First-principles data

At the GW (G0W0 from r2SCAN) level, VSbO4 in P21/m shows a computed band gap of 3.8 eV.
Experimentally, ScN (Fm-3m) has a highest zone-centre phonon of 340.7 cm⁻¹ (film, spectroscopic ellipsometry). At the DFT-PBEsol level, rock-salt ScN in Fm-3m (+2.25% biaxial strain in the (001) plane, other dimensions held) (remark: without LO-TO splitting) shows a top optical phonon of 311 cm-1.
According to r2SCAN+D3(BJ), a nanosheet of magnesium aluminum hydride in P-3m1 (1 layer) has a cleavage energy of 0.4 J/m2.
According to PBEsol on HSE06 bands with spin–orbit coupling, ordered Mg0.5Zn0.5O in P-4m2 (+1% biaxial strain in the (100) plane) has an electron mobility at 300 K (mean over directions) of 195.8 cm²/(V s), an electron mobility at 300 K (in the strained plane, on average) of 199.4 cm²/(V s) and an electron mobility at 300 K (normal to the strained plane) of 188.4 cm²/(V s).
According to DFT-PBEsol, Nb2CN in P-6m2 has a computed band gap of 0.0 eV.
At the DFT-PBE level, Zn2MgNd in Fm-3m shows an energy of formation of -0.3 eV/atom.
According to DFT-r2SCAN, Mo2(SO4)3 in R-3 has an energy of formation of -1.5 eV/atom.
At the vdW-DF-cx level, a nanosheet of indium monosulfide (remark: doubtful: it includes the strain energy of another functional's geometry) shows an energy of formation of -0.6 eV/atom.
According to DFT (LDA), Cu2AlTi in P4mm has a density of states within about 0.2 eV of the Fermi level of 0.622 states/eV per atom and a mean Fermi velocity of 3.767 10⁵ m/s.
At the DFT-r2SCAN level, In9Th7 in Amm2 shows a density of 9.75 g/cm³, an energy above competing phases of 40 meV/atom, a cohesive energy of 4.36 eV/atom and a states at Fermi level of 0.65 per eV per atom.
Experimentally, Cu2O (Pn-3m) has a hole mass of 0.575 m_e (cuprite, time-resolved cyclotron resonance). At the RPBE level, cuprite copper(I) oxide shows a hole mass (harmonic mean over directions) of 0.363 m_e.
According to DFT-HSE06, Sr2SeBr2 in P-3m1 has a computed band gap of 4.3 eV.